Calculated properties

* Na₃SbSe₃ (space group P2₁3): r²SCAN+rVV10 shifted to the HSE06 gap direct absorption onset at α = 10 μm⁻¹ 2.80 eV, direct-transition absorption coefficient α(589 nm) 0.00 per μm, limiting efficiency of a 0.5-micrometre-thick solar cell based on the direct absorption spectrum 7.1 %
* AgGaTe₂ (space group I4̄2d), antisite Ga on the Te sublattice (Ga(Te)): r²SCAN+rVV10 with HSE06 band edges (remark: further charges may be stable) number of unpaired electrons (q = 0) 1, number of unpaired electrons (q = -1) 0.00
* InSb2S4Cl (space group C2/m): r²SCAN+rVV10 frequency of the softest optical mode at the Brillouin-zone center 36 cm^-1, frequency of the highest optical mode at the Γ point (LO–TO splitting included) 344 cm^-1, average polar-mode frequency ⟨ω⟩ 106 cm^-1
* Pt₂AgAu (space group P4mm): r²SCAN electronic density of states at the Fermi level N(EF) 0.78 per eV per atom
* MnCu₅Sb (space group P4/mmm): PBEsol+DMFT long-time d-shell moment in the paramagnet (maximum over sites) 3.505 μ_B, maximum equal-time d-shell moment 3.634 μ_B
* AuCu₃/CdTe(001) interface: r²SCAN energy per unit interface area 0.87 J/m²
* Er₂Te₄SO₁₄ (space group P1̄): r²SCAN (remark: 4f levels left out) energy above the ground-state hull 0.0 meV atom⁻¹, density 6.14 g cm⁻³, formation energy per atom including spin-orbit coupling -1.921 eV per atom
* SmBi₂O₄Br (space group P4/mmm): r²SCAN frequency ω of the strongest infrared-active mode 267 cm^-1, intensity of the strongest IR band 4834 km/mol, total IR intensity 7220 km/mol, highest infrared-active longitudinal optical mode frequency 524 cm^-1
* Sr₂RhIr₃As₄ (space group P4̄m2): r²SCAN orbital-resolved DOS at EF for Sr 4d (eV⁻¹ per Sr atom) 0.29, orbital-resolved DOS at EF for Rh 4d (eV⁻¹ per Rh atom) 0.74, orbital-resolved DOS at EF for Ir 5d (eV⁻¹ per Ir atom) 0.46, orbital-resolved DOS at EF for As 4s (eV⁻¹ per As atom) 0.020, orbital-resolved DOS at EF for As 4p (eV⁻¹ per As atom) 0.30
* Na₃TeF (space group Pm3̄m), under uniaxial strain of +3.6% in the [111] direction, other dimensions fixed: r²SCAN theoretical band gap 2.9 eV
* hexagonal La₂O₃ (space group P3̄m1), Y-N pair (Y(La)–N(O)): r²SCAN (remark: the host may rearrange around N_O–Y_La(+5); N_O–Y_La(+5) may not be converged; the host may rearrange around N_O–Y_La(+4)) (4+/5+) thermodynamic transition level above the valence band edge 0.48 eV
* LaN(100) [Fm3̄m]/RbLaO₂(0001) [R3̄m] heterointerface, coincidence cell 2: r²SCAN+rVV10 with HSE06 band edges valence-band edge of LaN above that of RbLaO₂ -0.305 eV, conduction-band edge of LaN above that of RbLaO₂ -4.41 eV
* Mg3MnNi2 (space group Fd-3m): PBEsol+DMFT at 600 K with a fixed double counting magnetic-ion contribution to the states at the poorer edge of the DMFT gap (0 if there is no gap or a wide band sets it) 0.00 %
* Co₁₂Ir₂₃Zn₁₃ (space group P3m1): r²SCAN density 15.52 g cm⁻³, signed distance to the hull of all other phases (positive above) 43 meV atom⁻¹, cohesive energy per atom 5.08 eV per atom, total DOS at the Fermi energy 0.53 per eV per atom
* Ca₅YZn₆ (space group Cmmm): r²SCAN maximum ρλ over the transport axes 14.9 ×10⁻¹⁶ Ω m²
* GeSi₂O₆ (space group C2/c), conduction-band electrons: r²SCAN + SOC Seebeck coefficient S at T = 600 K and doping concentration 1e+18 cm⁻³ -508 μV K⁻¹, Seebeck coefficient S at T = 600 K and doping concentration 1e+19 cm⁻³ -312 μV K⁻¹, Seebeck coefficient S at T = 600 K and doping concentration 1e+20 cm⁻³ -135 μV K⁻¹
* BaAlTaO₅ (space group C2/c), hole-type charge carriers: r²SCAN + SOC Seebeck coefficient S at T = 600 K and doping concentration 1e+18 cm⁻³ 784 μV K⁻¹, Seebeck coefficient S at T = 600 K and doping concentration 1e+19 cm⁻³ 585 μV K⁻¹, Seebeck coefficient S at T = 600 K and doping concentration 1e+20 cm⁻³ 387 μV K⁻¹, Seebeck coefficient S at T = 600 K and doping concentration 1e+21 cm⁻³ 192 μV K⁻¹
* (010)-oriented Ca₂Pd₂Ga surface (space group C2/c), d_slab = 11.3 Å: PBEsol specific surface energy 1.1 J/m²
* AgCu₂PS₄ (space group Pmn2₁), N at the S position (N(S)), Wyckoff position 2a (0, 0.13, 0.59): r²SCAN with HSE06 band edges (remark: further charges may be stable) (−/0) thermodynamic transition level above the valence band edge 0.44 eV, (−/0) thermodynamic transition level below the conduction band edge 1.98 eV
* C₁₄H₈S₆ (space group P2₁/c): r²SCAN+D3(BJ) hole effective mass (harmonic mean over directions) 2.150 mₑ
* G-type Nd₂Si₂O₇: r²SCAN modulus of rigidity (G) 31 GPa, Young's modulus of elasticity 85 GPa [measured: Nd2Si2O7 (type A, P41): Young's modulus 153 GPa (ceramic, 300 K, nanoindentation)]
* Ag₂GeS₃ (space group Cmc2₁): HSE06 + SOC electrical conductivity per relaxation time σ/τ of the undoped material at 900 K 0.00026 ×10¹⁸ per Ω m s
* Gd₁.₅La₀.₅CuO₄ (space group I4/mmm), random mixed crystal: r²SCAN mean atomic volume 13 A^3/atom
* hexagonal K₂GeF₆ (space group P6₃mc): r²SCAN+rVV10 density 3.50 g cm⁻³, signed distance to the hull of all other phases (positive above) 6 meV atom⁻¹, cohesive energy per atom 4.29 eV per atom [measured: K2GeF6 (cubic, Fm-3m): density 3.01 g/cm³]
* Ge₃(PO₄)F₃ (space group P1), hole-type charge carriers: HSE06 + SOC Seebeck coefficient S at T = 300 K and doping concentration 1e+18 cm⁻³ 601 μV K⁻¹, Seebeck coefficient S at T = 300 K and doping concentration 1e+19 cm⁻³ 404 μV K⁻¹, Seebeck coefficient S at T = 300 K and doping concentration 1e+20 cm⁻³ 217 μV K⁻¹, Seebeck coefficient S at T = 300 K and doping concentration 1e+21 cm⁻³ 99 μV K⁻¹
* BaSn3S4 (space group Pm): r²SCAN+rVV10 elastic tensor component C11 49.0 GPa, elastic tensor component C12 36.6 GPa, elastic tensor component C13 21.2 GPa, elastic tensor component C22 75.2 GPa, elastic tensor component C23 23.4 GPa, elastic tensor component C33 77.8 GPa
* LiUTiSe₄ (space group Imma): HSE06 theoretical band gap 1.1 eV
* HfFe4In (space group F-43m): r²SCAN magnetic moment 1.5 μB per atom
* SrCoPdP₂ (space group Cmme): r²SCAN maximum local moment m_max 1.14 μ_B, magnetisation μ0M 0.18 T, absolute DOS spin polarization at EF 12 %, energy of the lowest non-ferromagnetic order relative to the ferromagnetic state 5.5 meV per magnetic atom
* NiAlS2 (space group I212121), at 300 K: r²SCAN intragranular κ_lat along the a axis (grain size 100 nm) 2.4 W/m·K, lattice thermal conductivity along the b axis within a single 100 nm grain 2.2 W/m·K, lattice thermal conductivity along the c axis within a single 100 nm grain 2.2 W/m·K
* Rb₂AgInF₆ (space group Fm3̄m): r²SCAN mean atomic volume 18 A^3/atom
* RhIrCuSi (space group F4̄3m): r²SCAN absorptive part of the interband relative permittivity at 3 eV 10, absorptive part of the interband relative permittivity at 5 eV 6.6